| Crystal | Symmetry | expt. | Theory | Remark | Result |
|---|---|---|---|---|---|
| BaRhO3 (barium rhodate) | Cmcm | - | r²SCAN | the magnetic order is undecided | largest atomic magnetic moment 0.48 μB; volume magnetization μ_0M 0.17 T; absolute spin polarisation at the Fermi level 100 %; energy by which FM order is favored over the best competing order 2 meV per magnetic atom |
| rubidium molybdenum chloride Rb3Mo2Cl9 | P-3m1 | - | r2SCAN+U | - | largest atomic magnetic moment 2.07 μB; volume magnetization μ_0M 0.00 T; energy by which FM order is favored over the best competing order -28 meV per magnetic atom |
| strontium iron titanium oxide Sr2FeTiO6 | P4/mmm | - | r2SCAN+U | - | largest atomic magnetic moment 3.48 μB; volume magnetization μ_0M 0.40 T; absolute spin polarisation at the Fermi level 100 %; energy by which FM order is favored over the best competing order 25 meV per magnetic atom |
| Be2MnO3 | Cc | - | r²SCAN | - | largest atomic magnetic moment 3.87 μB; energy by which FM order is favored over the best competing order -163 meV per magnetic atom |
| LaCrO3 (lanthanum chromite) | R-3c | LaCrO3 (Pnma): ordered moment 2.49 μB (powder, for Cr, neutron diffraction) | r2SCAN+U | - | largest atomic magnetic moment 2.36 μB; volume magnetization μ_0M 0.00 T; energy by which FM order is favored over the best competing order -68 meV per magnetic atom |
| W3MnB4 | Amm2 | - | r²SCAN | the magnetic order is undecided | largest atomic magnetic moment 2.57 μB; volume magnetization μ_0M 0.35 T; absolute spin polarisation at the Fermi level 5 %; energy by which FM order is favored over the best competing order -2 meV per magnetic atom |
| RbNaFe2O4 | Pc | - | r²SCAN | - | largest atomic magnetic moment 3.49 μB; volume magnetization μ_0M 0.00 T; energy by which FM order is favored over the best competing order -456 meV per magnetic atom |
| EuNiGa2 | Cmcm | - | r²SCAN | the magnetic order is undecided | largest atomic magnetic moment 6.75 μB; volume magnetization μ_0M 1.09 T; absolute spin polarisation at the Fermi level 38 %; energy by which FM order is favored over the best competing order 1 meV per magnetic atom |
| Mn2TiO2F4 | P42nm | - | r2SCAN+U | - | largest atomic magnetic moment 4.23 μB; volume magnetization μ_0M 0.00 T; energy by which FM order is favored over the best competing order -17 meV per magnetic atom |
| intermetallic MnCo | Pm-3m | - | r²SCAN | - | largest atomic magnetic moment 3.02 μB; volume magnetization μ_0M 2.05 T; absolute spin polarisation at the Fermi level 85 %; energy by which FM order is favored over the best competing order 78 meV per magnetic atom |
| Fe(HF2)F2 | Cc | - | r2SCAN+U | - | largest atomic magnetic moment 4.07 μB; volume magnetization μ_0M 0.00 T; energy by which FM order is favored over the best competing order -77.6 meV per magnetic atom |
| Fe2MnSi | Fm-3m | saturation moment per atom 0.583 μB (L2_1) | r²SCAN | - | largest atomic magnetic moment 2.76 μB; volume magnetization μ_0M 0.00 T; absolute spin polarisation at the Fermi level 0.0 %; energy by which FM order is favored over the best competing order -50 meV per magnetic atom |
| lead manganese rhenium oxide Pb2MnReO6 | P2/c | - | r2SCAN+U | - | largest atomic magnetic moment 4.20 μB; volume magnetization μ_0M 0.00 T; energy by which FM order is favored over the best competing order -23 meV per magnetic atom |
| KLaNbMoO6 | C2/c | - | r²SCAN | - | largest atomic magnetic moment 1.36 μB; volume magnetization μ_0M 0.00 T |
| CoSbO4 | Cmm2 | - | r2SCAN+U | - | largest atomic magnetic moment 3.03 μB |
| intermetallic Gd3Tm3AuBi2 | P-62m | - | r²SCAN | 4f moments left out | largest atomic magnetic moment 7.55 μB; volume magnetization μ_0M 1.21 T; absolute spin polarisation at the Fermi level 72 %; energy by which FM order is favored over the best competing order 129 meV per magnetic atom |
| cesium silver manganese fluoride CsAgMnF6 | F-43m | - | r2SCAN+U | - | largest atomic magnetic moment 2.59 μB; volume magnetization μ_0M 0.00 T; energy by which FM order is favored over the best competing order -2 meV per magnetic atom |
| gadolinium nickel carbide GdNiC2 | Cc | - | r²SCAN | - | largest atomic magnetic moment 6.97 μB; volume magnetization μ_0M 0.00 T; absolute spin polarisation at the Fermi level 0.0 %; energy by which FM order is favored over the best competing order -5 meV per magnetic atom |
| Li3NiCoMnO6 | C2 | - | r2SCAN+U | - | largest atomic magnetic moment 2.66 μB; volume magnetization μ_0M 0.00 T; energy by which FM order is favored over the best competing order -7 meV per magnetic atom |
| intermetallic NaMnBi | P4/nmm | ordered moment 4.5 μB (for Mn, give or take 0.1, at 16 K, by neutron diffraction) | r2SCAN+rVV10 | - | largest atomic magnetic moment 4.25 μB; volume magnetization μ_0M 0.00 T; energy by which FM order is favored over the best competing order -292 meV per magnetic atom |
| intermetallic CaNi3 | R-3m | - | r²SCAN | - | largest atomic magnetic moment 0.51 μB; volume magnetization μ_0M 0.22 T; absolute spin polarisation at the Fermi level 53 % |
| rubidium titanium fluoride RbTiF4 | Cmcm | - | r²SCAN | - | largest atomic magnetic moment 0.69 μB; volume magnetization μ_0M 0.00 T; energy by which FM order is favored over the best competing order -27 meV per magnetic atom |
| Ti2Co3Sn | P-3m1 | - | r²SCAN | - | largest atomic magnetic moment 1.43 μB; volume magnetization μ_0M 0.42 T; absolute spin polarisation at the Fermi level 100 %; energy by which FM order is favored over the best competing order 46 meV per magnetic atom |
| VSiO4 | I41md | - | r2SCAN+U | the magnetic order is undecided | largest atomic magnetic moment 0.81 μB; volume magnetization μ_0M 0.22 T; energy by which FM order is favored over the best competing order 0.0 meV per magnetic atom |